NaCl-type lithium hydride; DFT-PBE; Voigt–Reuss–Hill shear modulus: 42.54 GPa; Young's modulus E in the Hill approximation: 91.73 GPa; c11: 82.86 GPa; c12: 12.93 GPa; c44: 48.50 GPa; ν_VRH: 0.078; vs experiment: shear modulus 36.5 GPa (polycrystal, 298 K, 7Li isotope, Voigt average of single-crystal constants, ultrasound), Young's modulus 77.6 GPa (powder, ultrasonic pulse-echo), C11 63.6 GPa (single crystal, ultrasonic sound velocity), C12 15 GPa (single crystal, 298 K, natural Li isotopes, adiabatic), C44 46.37 GPa (B1, single crystal, 298 K), Poisson's ratio 0.089 (polycrystal, 298 K, 7Li isotope, Voigt average of single-crystal constants, ultrasound)
cubic LiAlSi in F-43m, at 5 GPa; DFT-PBEsol; frequency of the lowest Γ-point optical mode (negative values denote imaginary frequencies): 377.7 cm-1